Calculated properties

We ran HSE06 hybrid DFT on InGa3SeS3 in P63/mmc, no. 194 and found that its magnetization M is 0.0 μ_B/atom.
When YSc2AgN in P4/mmm, no. 123 is calculated with r2SCAN meta-GGA, the magnetic moment on the yttrium atom is 0.08 Bohr magnetons, the magnetic moment on the scandium atom is 0.12 Bohr magnetons and the magnetic moment on the silver atom is 0.07 Bohr magnetons.
When NaLa2RuO6 in C2/m, no. 12 is calculated with BLYP (remark: not the ground state), the magnetization M is 0.3 μ_B/atom.
We ran r2SCAN+U on a neutral strontium vacancy in SrV3O7 in Pmmn, no. 59 (Sr-rich conditions) and found that its change in net magnetisation is 4 Bohr magnetons.
We ran SevenNet-0 (machine-learned potential) on boron on the germanium site (site 1 of 6) in SnGe11 in P-4m2, no. 115 (1 of 44 replaced) and found that its energy of substitution is 1.1 eV.
When BaWSe4 in I41/amd, no. 141 (-1% (001) biaxial strain) is calculated with PET-OMat-S+D3(BJ) (machine-learned potential), the atomic volume is 35 Å³/atom.
When gallium dissolved at low concentration in HfCoSi in Pnma, no. 62 is calculated with r2SCAN meta-GGA (remark: it replaces Si; with a chemical potential of -1.59 eV for the replaced atom), the E_sol relative to the pure solute element is -0.50 eV.
We ran r2SCAN meta-GGA on PbBiMnO6 in P-31c, no. 163 and found that its Mn-site μ_spin magnitude (incl. SOC) is 2.43 Bohr magnetons.
We ran HSE06 hybrid DFT on the (100) CsCl-type CsI surface (terminated by a half-occupied layer of Cs over I, from the bulk band edges) and found that its VBM depth below vacuum is 4.1 eV. In the lab, CsI (Pm-3m) shows a surface ionisation energy of 6.4 eV (photoemission threshold).
We ran r2SCAN meta-GGA on ordered Hf0.5Zr1.5Ir in Pmc21, no. 26 and found that its intraband plasma frequency is 3.09 eV, its root-mean-square Fermi velocity is 3.15 ×10⁵ m/s, its λ × ρ0 is 18.7 ×10⁻¹⁶ Ω m², its minimum unscreened plasma frequency is 2.64 eV, its maximum plasma frequency is 3.35 eV and its electrical resistivity times electron mean free path (ρ·λ) for transport along the best axis is 16.1 ×10⁻¹⁶ Ω m².
When a Cd(0001)/Al-terminated Ta2AlC(0001) stack is calculated with r2SCAN+rVV10, the work of separation is 1.80 J/m^2, the min(W_sep, 2γ_metal) is 0.92 J/m^2, the Young contact angle θY is 0 degrees and the interfacial separation is 2.50 angstrom.
When Ca2NiIO6 in P21/c is calculated with r2SCAN+U, the magnetic moment on the nickel atom is 1.60 Bohr magnetons and the magnetic moment on the iodine atom is -0.08 Bohr magnetons.
We ran r2SCAN+rVV10 on CsSH in I4/m, no. 87 and found that its E_above_hull is 0.0 meV/atom, its atomisation energy per atom is 3.04 eV per atom and its theoretical density is 3.65 g/cm3.
When Mg2(CH2O2N)(BO3) in Ama2, no. 40 is calculated with r2SCAN+rVV10, the magnetization M is 0.0 μ_B/atom.
When ZrMoAl6 in P4/mmm, no. 123 is calculated with r2SCAN meta-GGA, the theoretical density is 4.52 g/cm3, the ΔE vs. competing phases is 27 meV/atom, the atomisation energy per atom is 4.52 eV per atom and the DOS(EF) is 0.29 per eV per atom.
When CaSn2Se3 in Immm, no. 71 is calculated with r2SCAN+rVV10, the elastic constant C44 is 18.2 GPa, the elastic constant C55 is 59.6 GPa and the elastic constant C66 is 18.3 GPa.
We ran r2SCAN+U on Ag2CoScF7 in Imma, no. 74 and found that its magnetization M is 0.0 μ_B/atom.
When CaRhSn in P-62m, no. 189 is calculated with r2SCAN meta-GGA, the bare intraband plasma frequency ħω_p is 3.35 eV, the minimum Drude plasma frequency over polarization directions is 2.45 eV, the first (lowest) plasmon energy is 12.93 eV, the −ε1/ε2 at 633 nm is 0.28, the solar-weighted absorptance of an optically thick sample is 39 % and the visible transmittance T_vis at a film thickness of 10 nm is 29 %.
We ran r2SCAN meta-GGA on Ca4LaAg2 in P21/m, no. 11 and found that its Ca–Ag nearest-neighbor distance is 3.04 angstrom and its La–Ag nearest-neighbor distance is 3.22 angstrom.
When rock-salt LaS in Fm-3m is calculated with r2SCAN meta-GGA, the cohesive energy E_coh is 5.87 eV per atom. Measurements on it find a cohesive energy of 281 kcal/mol (298 K).
When SrCu2SiS4 in I-42m, no. 121 is calculated with r2SCAN meta-GGA, the no is 2.581 and the index of refraction for c-polarized light is 2.364.
We ran r2SCAN meta-GGA on Ca2Mg(BO3)2 in C2/m (at 300 K) and found that its κL,a is 4.0 W/(m·K), its LTC along the b-axis is 4.1 W/(m·K) and its κ_lat (c axis) is 3.6 W/(m·K).
We ran r2SCAN meta-GGA on an oxygen–gallium divacancy (V_O–V_Ga) in InGaZnO4 in P2/m, no. 10 (alloy in an ordered configuration) (remark: the host may rearrange around v_Ga–v_O(+2); a lower state of v_Ga–v_O(+2) may be missing) and found that its (0/2+) level relative to the valence band maximum is -0.16 eV.
When ScNi2Ge2Si in I4/mmm, no. 139 is calculated with r2SCAN meta-GGA, the electric field gradient Vzz at Sc is 0.64 ×10²¹ V/m², the asymmetry parameter of the electric field gradient at Sc is 0.00, the magnitude of CQ(Sc) is 3.38 MHz, the highest-frequency Sc NQR line is 0.724 MHz, the electric field gradient Vzz at Ge is 10.7 ×10²¹ V/m² and the asymmetry parameter of the electric field gradient at Ge is 0.09.
When WSe2 in P-6m2, no. 187 is calculated with r2SCAN+rVV10, the electron DOS effective mass is 1.8 m_0, the conduction band effective density of states Nc at 300 K is 6e+19 cm^-3, the energy separation between the two lowest conduction bands is 0.16 eV, the effective mass of a hole (m*h) is 1.0 m_0, the valence-band density-of-states effective mass is 0.95 m_0 and the 300 K effective density of valence-band states NV is 2.3e+19 cm^-3. In the lab, WSe2 (monolayer, P63/mmc) shows a hole mass of 0.45 m_e (monolayer, temperature dependence of Shubnikov-de Haas oscillation amplitude).
We ran HSE06 hybrid DFT on MgAgAs-type LuAuSn and found that its computed Eg is 0.1 eV.
We ran Boltzmann equation in r2SCAN on LiBC in P63/mmc, no. 194 (temperature: 300) and found that its r²SCAN-calculated mean κph at 300 K is 94.9 W/(m·K), its worst-direction phonon thermal conductivity kph at 300 K (Boltzmann transport, r2SCAN) is 27.02 W/(m·K), its ratio of κL in the most conductive direction to that in the least conductive at 300 K (Boltzmann transport, r²SCAN) is 4.77, its ⟨Γ/ω⟩ (phonon BTE, r2SCAN, 300 K) is 0.70 % and its ratio of coherence conductivity κc to total lattice thermal conductivity κL at 300 K (BTE with the r2SCAN functional) is 0.40 %.
We ran r2SCAN+U on CaV2O4 in P21/m, no. 11 and found that its elastic constant C11 is 243 GPa, its elastic constant C12 is 68.0 GPa, its elastic constant C13 is 83.1 GPa, its elastic constant C22 is 260 GPa, its elastic constant C23 is 61.3 GPa and its elastic constant C33 is 265 GPa.
We ran HISS on the (100) CeRh2Ge2 surface in I4/mmm, no. 139 (t_film = 8.2 Å) and found that its computed Eg is 0.0 eV.
We ran r2SCAN+rVV10 on the (001) surface of RbAgUS3 in Cmcm (ending in RbAgS over S, from the bulk band edges) and found that its VBM depth below vacuum is 3.7 eV.
We ran r2SCAN with HSE06 band edges on interstitial Sr in SrSi7P10 in P1 (in the growth that favours it most) (remark: further charges may be stable) and found that its charge-state +2 formation energy (EF at the VB maximum) is 1.36 eV, its charge-state +1 formation energy (EF at the VB maximum) is 2.64 eV and its charge-state 0 formation energy (EF at the VB maximum) is 3.98 eV.
We ran r2SCAN+rVV10 on the (010) surface of HgCd2S3 in Cc (ending in HgCdS2 over Cd2S2, from the bulk band edges) and found that its VBM depth below vacuum is 6.2 eV.